Crystal	Symmetry	System	experiment	Method	Remark	Result
Co3Mn3Nb2O16	#1	-	-	r2SCAN+U	-	electron DOS mass mde 5.2 m0; effective DOS Nc (T = 300 K) 3e+20 per cm³; energy of the next same-spin conduction band above the lowest conduction band 0.03 eV; energy offset to the CBM of the other spin channel 0.08 eV; hole effective mass mp* 6.6 m0; hole DOS mass mdh 4.9 m0
Ba5P2OS	#36	-	-	DFT (r2SCAN)	signs depend on the cell's orientation	d33 (SHG) 29.6 pm/V; d31 (SHG) -23.4 pm/V; d32 (SHG) 3.02 pm/V
CrGaSe3	#36	atomically thin sheet, 1-layer	-	r2SCAN+rVV10	-	cleaving energy 0.31 J/m2
GeV2Br6	#12	-	-	r2SCAN+U+rVV10	-	electron effective mass along [010] 0.43 m0; electron effective mass along the a axis 1.4 m0; effective mass of electrons along the ab-plane normal 3.0 m0
Bi2Mo5O18	C2	(201) surface	-	r2SCAN+rVV10	-	surface ionisation potential from a semi-local functional 8.05 eV; surface χ (semilocal DFT) 5.46 eV
LaCoSi	#129	-	-	PBEsol+DMFT	-	largest persistent d-electron local moment in the paramagnet 0.286 Bohr magnetons; maximum equal-time d-shell moment 1.408 Bohr magnetons; quasiparticle mass enhancement factor m*/mb 1.509
Zr3PtNi2Zn3	#189	-	-	DFT (r2SCAN)	-	lattice constant a 6.956 Å; lattice parameter c 3.461 Å; ρ 8.959 g/cc; average nearest-neighbor distance 2.614 Å; shortest interatomic contact 2.551 Å
Mg2SnSiN4	I-42m	-	-	DFT (r2SCAN)	-	EFG Vzz (Si) 0.042 ×10²¹ V/m²; (Vxx − Vyy)/Vzz at the Si site 0.00; EFG Vzz (N) 5.19 ×10²¹ V/m²; (Vxx − Vyy)/Vzz at the N site 0.79; N quadrupolar coupling constant CQ (absolute value) 2.56 MHz; highest nuclear quadrupole resonance frequency of nitrogen 2.43 MHz
NiSiTeO6	#149	-	-	hybrid DFT (HSE06)	-	maximum phonon frequency ω_max at Γ (HSE06, no NAC) 765 cm^-1; IR intensity of the strongest mode (HSE06) 2942 km/mol per formula unit; total IR intensity per unit volume (HSE06) 71.00 km/mol per Å³; HSE06 IR intensity ratio I_max/ΣI 46 %; HSE06 frequency of the most intense IR mode 611 cm^-1
CdInPSe	#160	tin at the indium position, growth conditions most conducive to defect formation	-	r2SCAN+rVV10 with HSE06 band edges	-	defect formation energy with EF halfway between the VBM and CBM -0.15 eV
MgBe2S3	#9	hole carriers	-	HSE06 with spin–orbit coupling	-	S at carrier concentration 1e+18 cm⁻³ and T = 300 K 552 μV K⁻¹; S at carrier concentration 1e+19 cm⁻³ and T = 300 K 358 μV K⁻¹; S at carrier concentration 1e+20 cm⁻³ and T = 300 K 190 μV K⁻¹; S at carrier concentration 1e+21 cm⁻³ and T = 300 K 82 μV K⁻¹
monoclinic AgSbS2	#15	-	-	r2SCAN shifted to the HSE06 gap	-	index of refraction at 589 nm along a principal axis tilted 12° from a 3.09; refractive index for 589 nm light polarised parallel to the b-axis 3.12; index of refraction at 589 nm for light polarized 20° from the c-axis 3.57
TlBiTe2	#166	-	-	r2SCAN+rVV10 and r2SCAN	-	electron–LO-phonon coupling constant αe 0.360; Eb (electron polaron) 5.1 meV; polaronic electron mass 0.13 m0; average LO phonon energy 14 meV
Rb4Hf2B7N7F12	P3	-	-	DFT (r2SCAN)	-	ρ 3.72 g/cc; cohesive energy of the solid 5.87 eV/atom
RbAg2Ca2F7	#12	-	-	DFT (r2SCAN)	-	energy above hull (E_hull) 72 meV/atom; cohesive energy of the solid 4.33 eV/atom; ρ 4.31 g/cc
Y4InS2	#11	neutral sulfur self-interstitial, calculated in a cell of 28 atoms	-	hybrid DFT (HSE06)	-	electronic DOS in a window of about ±0.4 eV centered on the Fermi energy 0.460 states/eV per atom
BiSbO3	R-3	-	-	r2SCAN with spin–orbit coupling	-	bandgap (r2SCAN, SOC included) 2.19 eV
Gd2ZnTiO6	#14	-	-	r2SCAN shifted to the HSE06 gap	-	index of refraction at 589 nm for light polarized 16° from the c-axis 2.17; index of refraction at 589 nm along a principal axis tilted 18° from a 2.21; refractive index for 589 nm light polarised parallel to the b-axis 2.22
TlV5Se8	#8	-	TlV5Se8 (C2/m): volume = 19.62 Å³/atom (diffraction)	DFT (r2SCAN)	-	volume 21.3 A^3/atom
Li3USn2Se6	#12	-	-	DFT (r2SCAN)	-	energy above hull (E_hull) 34 meV/atom; cohesive energy of the solid 3.74 eV/atom; ρ 5.54 g/cc; heat of formation with spin-orbit effects included -1.090 eV/atom
CaAg2SiS4	#23	-	-	DFT (r2SCAN)	-	hole mass parallel to the c-axis 0.32 m0; m*h,a 0.32 m0; b-axis hole mass mh,b 1.1 m0
Ba2PbO3	#2	-	-	DFT (r2SCAN)	-	calculated smallest direct gap 3.10 eV; calculated electronic band gap Eg with SOC included 2.97 eV
InGaAlP3	Pmm2	-	-	DFT (PBEsol)	-	static εr 12.4
antiperovskite Y3SnC	-	-	-	DFT (r2SCAN)	-	bulk modulus 87 GPa
MgSe2	#58	-	-	hybrid DFT (HSE06)	-	calculated band gap 2.02 eV
Bi7Te10I	#156	-	-	rev-vdW-DF2	-	ρ 7.46 g/cc; decomposition energy (negative if stable) -2 meV/atom
Sr3FeSbO7	I4mm	-	-	DFT (r2SCAN)	-	mean Fe spin magnetic moment including the spin polarization it induces 4.73 Bohr magnetons
KGdP4O12	#4	-	-	DFT (r2SCAN)	-	modulus of rigidity 38.4 GPa; elastic modulus 92.7 GPa; Poisson's ratio 0.21; ρ 3.53 g/cc; incompressibility K 51.9 GPa; A^U 0.35
LaV3O9	#11	oxygen self-interstitial	-	r2SCAN with HSE06 band edges	further charges may be stable	ZPL energy for hole capture by the -2 charge state 2.92 eV; E_rel (h⁺ capture at q = -2) 1.48 eV; average phonon energy for hole capture in charge state -2 44 meV; lower-bound estimate of the Huang–Rhys parameter S for hole trapping in charge state -2 33.7; classical energy barrier for hole capture by multiphonon emission at charge -2 0.34 eV; peak emission energy Eem for hole capture at charge -2 (if radiative) 1.43 eV
HfRhNiCu	#47	-0.8% (001) biaxial strain	-	DFT (r2SCAN)	-	lowest zone-centre optic mode frequency (negative when imaginary) 130.1 cm^-1
CrNbSe5	P21/m	(001) surface, ending in half a plane of Se over NbSe	-	r2SCAN+rVV10	-	E_vac − EF 4.74 eV
HoTi2Ga4	#139	-	-	DFT (r2SCAN)	-	shortest Ga–Ga distance 2.59 Å; shortest Ti–Ti distance 2.77 Å; minimum holmium–gallium bond distance d_min 2.87 Å